Simulation summary

tetragonal RbLi₂SbS₄ (I4̄2m, no. 121) | r2SCAN+rVV10 | theoretical band gap 2.54 eV
GaS (Cmcm) | DSH | theoretical band gap 2.62 eV [experimental value: GaS (beta polytype, hexagonal, P63/mmc): band gap 2.53 eV (300 K, photomodulated reflectance)]